First-principles data

## La2Mg4PtCu in Amm2
r²SCAN results
G: 28.3 GPa
E: 72.6 GPa
Poisson's ratio: 0.28
volumetric mass density: 5.61 g/cm^3
bulk modulus (K): 55.5 GPa
A^U: 0.92

## Ni₂Rh₂Zn in C2/m
r²SCAN results
smallest nickel–nickel separation d_min: 2.56 angstrom
Ni–Rh nearest-neighbor distance: 2.57 angstrom
Rh–Zn nearest-neighbor distance: 2.59 angstrom

## MoRu₃ in P6̄m2
r²SCAN results
one-dimensional r.m.s. amplitude of vibration of molybdenum atoms at 0 K: 0.035 angstrom
one-dimensional r.m.s. amplitude of vibration of ruthenium atoms at 0 K: 0.032 angstrom

## CsRbH4As2 in Pm
r2SCAN+rVV10 results
harmonic average of the effective mass of holes over crystal directions: 0.609 m₀

## Ba4Gd2Cd3S10 in Cmc21
r2SCAN+rVV10 results
r.m.s. amplitude of vibration of barium parallel to the a axis at 298 K: 0.091 angstrom
rms displacement u_rms of Ba along [010] at T = 298 K: 0.108 angstrom
u_rms of Ba along c at 298 K: 0.110 angstrom
r.m.s. amplitude of vibration of gadolinium parallel to the a axis at 298 K: 0.085 angstrom
rms displacement u_rms of Gd along [010] at T = 298 K: 0.100 angstrom
u_rms of Gd along c at 298 K: 0.095 angstrom

## zinc tungstate in P2/c, Zn self-interstitial
r2SCAN with HSE06 band edges results
remark: further charges may be stable
(2+/+) thermodynamic transition level above the valence band edge: 3.57 eV
(2+/+) thermodynamic transition level below the conduction band edge: 0.82 eV

## CGaHf₂ in R3m
r²SCAN results
imaginary part of the interband dielectric function at 0.5 eV: 37
imaginary part of the interband dielectric function at 0.75 eV: 38
imaginary part of the interband dielectric function at 1 eV: 25
imaginary part of the interband dielectric function at 1.25 eV: 16
imaginary part of the interband dielectric function at 1.5 eV: 18
imaginary part of the interband dielectric function at 2 eV: 15

## InSe₂V in P6̄m2
r²SCAN results
magnetic moment per atom: 0.0 μ_B/atom

## BiLi₄Se₈Y₃ in R3̄m
r²SCAN results
energy separation between the two highest valence bands: 0.16 eV

## Sn(100) in contact with TiO₂(100) (rutile type)
r2SCAN+rVV10 results
interface distance d_int: 2.51 angstrom

## orthorhombic lanthanum rhodate, H at an interstitial site, growth conditions most conducive to defect formation
r2SCAN with HSE06 band edges results
formation energy ΔEf with the Fermi level at the center of the bandgap: 1.27 eV

## CsPo in P6₃/mmc, (112̄0) face, slab thickness = 9.3 Å
r²SCAN results
remark: doubtful
electron work function: 3.2 eV

## Ag(111) in contact with BaO-terminated cubic perovskite-type BaTiO₃(001)
r2SCAN+rVV10 results
interface distance d_int: 3.20 angstrom

## Y14N9S5 in R-3m
r²SCAN results
variation of reflectance R with polarisation at 555 nm: 12 points

## B₂F₈V in C2/m
r2SCAN+U+rVV10 results
me* (DOS): 28 m₀
NC (300 K): 3.8e+21 cm^-3
energy of the next same-spin conduction band above the lowest conduction band: 0.14 eV
energy of the opposite-spin conduction band minimum above the CBM: 0.93 eV
mh*: 49 m₀
hole density-of-states effective mass: 15 m₀

## AgLaSe₃Sr in Pnma
r2SCAN+rVV10 results
r.m.s. amplitude of vibration of silver parallel to the a axis at 298 K: 0.116 angstrom
rms displacement u_rms of Ag along [010] at T = 298 K: 0.124 angstrom
u_rms of Ag along c at 298 K: 0.129 angstrom
r.m.s. amplitude of vibration of strontium parallel to the a axis at 298 K: 0.136 angstrom
rms displacement u_rms of Sr along [010] at T = 298 K: 0.100 angstrom
u_rms of Sr along c at 298 K: 0.108 angstrom

## HgNa₄P₂ in R3̄m, C at the P position
r2SCAN+rVV10 with HSE06 band edges results
number of unpaired electrons in the +1 charge state: 0.00
number of unpaired electrons in the 0 charge state: 1
number of unpaired electrons in the -1 charge state: 0.00

## CsF₇Sb₂ in C2/c
r²SCAN results
atomic volume: 19 A^3/atom
experiment: volume 18.58 Å³/atom (diffraction)

## CsCl-type MgY, neutral Y vacancy, yttrium chemical potential at its upper limit
r²SCAN results
defect formation energy: 2.0 eV

## Ti5TaSn2 in P-4m2
r²SCAN results
imaginary part of the interband dielectric function at 0.5 eV: 57
imaginary part of the interband dielectric function at 0.75 eV: 45
imaginary part of the interband dielectric function at 1 eV: 40
imaginary part of the interband dielectric function at 1.25 eV: 32
imaginary part of the interband dielectric function at 1.5 eV: 30
imaginary part of the interband dielectric function at 2 eV: 22

## B₄HoNi in I4/mmm
r²SCAN results
unscreened free-electron (Drude) plasma energy: 2.82 eV
energy of the lowest-lying plasmon: 19.86 eV
solar absorptance αs (opaque): 49 %
T_vis of a 10 nm film: 30 %
hyperbolic bandwidth: 0.00 eV
⟨ε2^inter⟩ (800–2500 nm): 29

## CoGeTe in Pbca
r²SCAN results
volumetric mass density: 8.08 g/cm^3
energy above the lowest-energy combination of other phases: 18 meV/atom
cohesive energy per atom: 3.75 eV/atom

## C in place of Si at the interface of TiSi(010) on Si(110), 1.59×10¹⁴ per cm²
r²SCAN results
remark: another sort of site lies lower; the contact is strongly strained; an idealized interface; this method failed its lab check
site energy when replacing silicon in the second atomic layer of TiSi, with the main interface site taken as zero: 0.00 eV
E(interstitial in TiSi bulk) − E(main interface site): 0.88 eV
E(Si site, bulk TiSi) − E(main interface site): 1.21 eV

## PtSe₃TaTe in Cm
rVV10 results
lowest zone-center optical phonon frequency (negative if imaginary): 64.32 1/cm